First-principles data

DFT-r2SCAN run on orthorhombic Ta₂Zn₃Al₃ (#47) finished: atomic volume = 15.1 Å^3/atom
DFT-HSE06 run on stannite Cu₂CdSiTe₄ (#121), -2% uniaxial strain along [100] finished: calculated E_gap = 1.29 eV
DFT-r2SCAN run on monoclinic TaAu₅ (#12), (110)-oriented surface, 5.6 Å film finished: electron work function = 4.84 eV
DFT-r2SCAN run on rhombohedral MgHg₅Se₆ (#146) finished: E_form = -0.43 eV atom⁻¹
DFT (LDA) run on SrCuAs (P63/mmc), (11-20) surface, 8.4 Å film (remark: doubtful: it includes the strain energy of another functional's geometry) finished: surface energy = 1.03 J/m^2
DFT-r2SCAN run on TlBO2 (P41) finished: atomic volume = 16.1 Å^3/atom [expt.: volume 15.91 Å³/atom (diffraction)]
r²SCAN with HSE06 band edges run on hexagonal LaHPo (#187), Li interstitial (Liᵢ) finished: (0/+) thermodynamic transition level above the valence band edge = 2.22 eV, (0/+) thermodynamic transition level below the conduction band edge = 0.02 eV
r²SCAN+rVV10 run on I-4m2 KGa3(110) on R-3m SnSb2Te4(0001) finished: work of interfacial separation = 0.57 J/m^2, minimum interfacial distance = 2.69 Å, interface dipole potential = -1.62 eV
r²SCAN+U run on orthorhombic Cu₂Mn₂O₇ (#43) finished: hole mass along the a-axis = 3.4 m_e, hole effective mass along [010] = 3.9 m_e, hole effective mass along [001] = 12 m_e
BEEF-vdW run on Ti6PtSn2 (P-62m) finished: atomic volume = 18.3 Å^3/atom
DFT-r2SCAN run on rossite CaV₂O₆·4H₂O finished: ratio of bulk to shear moduli (K/G) = 2.58, longitudinal wave speed cL = 5.28 km/s, shear-wave speed cs = 2.67 km/s, average sound velocity = 2.99 km/s, θD = 414 K, theoretical minimum κL = 1.3 W m⁻¹ K⁻¹
r²SCAN + spin-orbit coupling run on YMgInS4 (Imma), electrons finished: maximum power factor per unit relaxation time (PF/τ) at room temperature = 1.9 ×10¹⁰ W/(m K² s), maximum power factor per unit relaxation time (PF/τ) at 600 K = 5.1 ×10¹⁰ W/(m K² s), maximum power factor per unit relaxation time (PF/τ) at 900 K = 9.3 ×10¹⁰ W/(m K² s)
r²SCAN+U run on Cr2SnGeO8 (C2/m) finished: electron effective mass me* at 12° to [101] = 0.43 m_e, b-axis electron effective mass = 3.0 m_e, electron effective mass me* at 8° to [101̄] = 5.4 m_e
r²SCAN+rVV10 run on I4/mmm In(001) on Pm-3m ErMg(110), fit 3 finished: work of interfacial separation = 1.98 J/m^2, minimum interfacial distance = 2.99 Å, ΔΦ (In relative to ErMg) = 0.258 eV
DFT-r2SCAN run on Ce2(CN2)NCl (Cmmm) finished: depth of the opposite-spin VBM below the overall VBM = 1.96 eV, fully spin-polarised energy range at the bottom of the conduction band = 0.11 eV
DFT-r2SCAN run on tetragonal Ti₃Ir₂Zn (#123) finished: ⟨q_Bader⟩(Ti) = 1.43 e, ⟨q_Bader⟩(Ir) = -1.70 e, ⟨q_Bader⟩(Zn) = -0.87 e
DFT-r2SCAN run on orthorhombic Gd₃AlO₆ (#36) (remark: the magnetic order is undecided) finished: largest atomic magnetic moment = 6.86 Bohr magnetons, net magnetization = 0.60 T, E(lowest non-FM order) − E(FM) = -3 meV per magnetic atom
DFT (LDA) run on delta′-NbN, +1% biaxial strain in the (11-20) plane finished: atomic volume = 10.3 Å^3/atom [expt.: unstrained NbN (P63/mmc): volume 10.55 Å³/atom (diffraction)]
r²SCAN+U run on ZnFeRhO4 (Imma) finished: conduction-band effective mass along a = 1.1 m_e
DFT-r2SCAN run on CsCl-type CsAu (#221), 197Au Mössbauer spectrum finished: ΔEQ(Au) = 0.00 mm/s
DFT-r2SCAN run on CaNiGeH (P4/nmm) finished: electric field gradient (EFG) Vzz at calcium nuclei = 0.52 ×10²¹ V/m², asymmetry parameter of the electric field gradient at Ca = 0.00, Ca NQCC (absolute value) = 0.513 MHz, position of the highest-frequency peak in the calcium NQR spectrum = 0.110 MHz, electric field gradient (EFG) Vzz at nickel nuclei = 0.48 ×10²¹ V/m², asymmetry parameter of the electric field gradient at Ni = 0.00
DFT-r2SCAN run on tetragonal CoNi₅As (#123) finished: plasma frequency ωp = 2.76 eV, r.m.s. Fermi speed = 2.48 ×10⁵ m/s, electrical resistivity times electron MFP = 17.8 ×10⁻¹⁶ Ω m², plasma frequency along the direction where it is lowest = 2.12 eV, largest principal plasma frequency = 3.03 eV, ρ0λ along the best axis = 14.5 ×10⁻¹⁶ Ω m²
DFT-r2SCAN run on tetragonal Sc₂CrIr₅B₂ (#127) finished: density of states at the Fermi level with spin-orbit coupling = 0.20 per eV per atom, binding energy per atom relative to free atoms (SOC included) = 6.36 eV atom⁻¹
r²SCAN+rVV10 run on rhombohedral K₄Ce₃TiS₈ (#166) finished: net magnetization = 0.11 T
PET-MAD-S 1.6 (machine-learned potential) run on tetragonal AlN (#136) finished: atomic volume = 10.8 Å^3/atom [expt.: AlN (P63mc): volume 10.43 Å³/atom (diffraction)]
r²SCAN+U run on Ba2VO4 (P21/c) finished: depth of the opposite-spin VBM below the overall VBM = 2.99 eV, fully spin-polarised energy range at the bottom of the conduction band = 0.59 eV
r²SCAN+U run on monoclinic Ag₄Ni₂F₉ (#15) finished: net magnetization = 0.17 T, degree of spin polarisation at the Fermi energy = 100 %
DFT-r2SCAN run on TaNbB4 (Immm) finished: electronic DOS at the Fermi energy = 0.32 per eV per atom
r²SCAN+rVV10 run on triclinic C₄N₅S₃ (#2) finished: electron density-of-states effective mass = 6.7 m_e, effective density of states in the conduction band at room temperature = 4.3e+20 cm⁻³, E(next same-spin CB) − E(lowest CB) = 0.00 eV, hole eff. mass = 5.0 m_e, valence band DOS mass = 6.9 m_e, NV (300 K) = 4.5e+20 cm⁻³
DFT-r2SCAN run on monoclinic La₃Ni₄Ga₂ (#12) finished: La 5d orbital occupancy per atom = 2.3, occupied La 5d band centre relative to EF = -2.15 eV, La 4f orbital occupancy per atom = 0.2, occupied La 4f band centre relative to EF = -1.61 eV, Ni 3d orbital occupancy per atom = 8.8, occupied Ni 3d band centre relative to EF = -1.89 eV
r²SCAN + spin-orbit coupling run on monoclinic BaSn₂O₂(OH)₂ (#11), conduction-band electrons finished: Seebeck coefficient (1e+18 cm⁻³ doping, 600 K) = -629 μV K⁻¹, Seebeck coefficient (1e+19 cm⁻³ doping, 600 K) = -431 μV K⁻¹, Seebeck coefficient (1e+20 cm⁻³ doping, 600 K) = -240 μV K⁻¹, Seebeck coefficient (1e+21 cm⁻³ doping, 600 K) = -91 μV K⁻¹
r²SCAN with HSE06 band edges run on trigonal Mg₄Sb₂O₉ (#165), missing O atom (v_{O}), site 6f at 0.29 0 0.25 finished: E_ZPL (hole capture, initial charge +1) = 2.76 eV, Franck–Condon relaxation energy on hole trapping by the +1 charge state = 1.38 eV, mean phonon energy ħω for hole capture at q = +1 = 54 meV, lower-bound Huang-Rhys factor for capture of a hole by the defect with charge +1 = 25.5, classical activation barrier to radiationless hole capture at a centre of charge +1 = 0.34 eV, PL band maximum ħω_max for radiative capture of a VBM hole in charge state +1 = 1.37 eV